First-principles data

At the r2SCAN+rVV10 with HSE06 band edges level, the point defect Mg_Ga in bismuth gallium sulfide Bi₃GaS₆ (No. 36) shows an E(+1/-1) - E_VBM of 0.87 eV and an E_CBM - E(+1/-1) of 1.27 eV.

According to r²SCAN, intermetallic BaCa₄Zn (No. 123) has a shortest Ca–Zn distance of 3.22 Å, a first-neighbor distance r(Ca–Ca) of 3.47 Å and a first-neighbor distance r(Ba–Ba) of 3.84 Å.

According to r2SCAN+rVV10, P63/mmc WS2(0001) on F-43m AlP(110) has a work of separation of 0.26 J/m2, a shortest interatomic distance across the interface of 3.41 Å and an interfacial dipole shift of -0.03 eV.

At the PBEsol+DMFT level, BaSrMnZn₂As₂O₂ (No. 107) shows a largest paramagnetic-state d-shell local moment at long times of 4.666 μB and a largest instantaneous d-shell moment m_inst of 4.698 μB.

At the MACE-MPA-0 (machine-learned potential) level, barium thioaluminate (BaAl₂S₄) (No. 40) shows a lowest zone-center optical phonon frequency (negative if imaginary) of -52.45 cm^-1.

At the GGA-PBEsol level, BaLiAgGa (P21/m) (2 + 2 superlattice) shows a computed energy band gap of 0.0 eV.

According to r2SCAN+rVV10, C9H16N2O3 (P-1) has a computed lowest direct bandgap of 4.17 eV.

At the r²SCAN level, SrB2S4 (Cc) shows a mean atomic volume of 20 Å^3/atom. Measurements on SrB2S4 (R-3) find a volume of 21.93 Å³/atom (diffraction).

At the GGA-PBEsol level, In₃NPAs (No. 156) (P = 4 GPa) shows a computed energy band gap of 0.0 eV.

At the GAM level, the cesium potassium sulfide CsKS₂ (No. 44) shows a mean atomic volume of 40 Å^3/atom.

According to r2SCAN+U, LaMn₂CmO₆ (No. 26) has an average atomic basin volume of lanthanum from Bader analysis of 17.4 Å3, an average atomic basin volume of manganese from Bader analysis of 7.7 Å3, a mean Bader volume per curium atom of 16.4 Å3 and an average atomic basin volume of oxygen from Bader analysis of 12.1 Å3.

According to r²SCAN, the barium silver zinc fluoride BaAgZnF₆ (No. 5) has a mean atomic volume of 17 Å^3/atom.

At the PET-OMat-S (machine-learned potential) level, intermetallic PdNi₃Au₃In₅ (No. 156) (remark: without LO-TO splitting) shows a maximum zone-center phonon frequency (no LO-TO splitting) of 233 cm^-1.

According to r²SCAN, Li3UN3 (I4mm) has a formation enthalpy of -1.0 eV per atom.

According to PBEsol+SOC, InZn (Fd-3m) has a density of states within about 0.2 eV of the Fermi energy of 0.392 states/eV per atom.

According to r²SCAN, intermetallic Zr₅Pb₃ (No. 193) has a formation enthalpy of -0.4 eV per atom. In experiments on it, the formation enthalpy is -404 kJ/mol (by direct synthesis calorimetry).

According to r2SCAN with HSE06 band edges, the point defect Be_Ge in chalcopyrite BeGeN₂ (at the chemical potentials of the host's decomposition phases) has a defect formation energy with E_F halfway between the VBM and CBM of 1.90 eV.

According to r²SCAN, intermetallic Zr₃Ni₂PtZn₃ (No. 189) has a DOS(E_F) of 0.62 per eV per atom.

According to r2SCAN+SOC, hole carriers in zinc chloride (ZnCl₂) (No. 137) has a thermopower at room temperature for a doping level of 1e+18 cm⁻³ of 674 μV/K, a thermopower at room temperature for a doping level of 1e+19 cm⁻³ of 476 μV/K, a thermopower at room temperature for a doping level of 1e+20 cm⁻³ of 287 μV/K and a thermopower at room temperature for a doping level of 1e+21 cm⁻³ of 130 μV/K.

According to HSE, the calcium platinum rhodium silicide Ca₂PtRhSi₂ (No. 11) has a computed energy band gap of 0.0 eV.

At the r²SCAN level, intermetallic Mn₃Ir (No. 194) shows a DOS(E_F) of 0.51 per eV per atom.

According to r2SCAN+rVV10, Ca5As3 (P63/mcm) has a 4s orbital population per As atom (occupied states) of 1.8, an E_F-referenced center of mass of the occupied As 4s partial DOS of -10.87 eV, a 4p orbital population per As atom (occupied states) of 4.9 and an E_F-referenced center of mass of the occupied As 4p partial DOS of -2.80 eV.

According to r2SCAN+U+rVV10, the rubidium cobalt iodide Rb₂CoI₄ (No. 11) has a magnetization M of 0.0 Bohr magnetons per atom.

At the PET-OMat, harmonic, on a structure that the potential relaxed and DFT didn't level, VRu2B (Cmce) shows a lowest Γ-point optical phonon frequency from a machine-learned potential (negative if imaginary) of 102 cm^-1, a highest zone-centre mode wavenumber from an ML force field neglecting LO/TO splitting of 642 cm^-1, a phonon ω_min over cell-doubling q (ML potential, < 0 if imaginary) of 57 cm^-1, a wavenumber of the largest imaginary mode from a machine-learned force field (written as negative, 0 if absent) of 0 cm^-1, a maximum phonon frequency (machine-learning potential) of 643 cm^-1 and a MLIP-predicted mean phonon wavenumber of 277 cm^-1.